Values from experiment

Cd(GaSe2)2 (I-4, 13 K) was studied experimentally, and its electron mass equals 0.14 m_e.
As measured, ZnInGaO4 (R-3m) is found to have an electron mass of 0.2 m_e.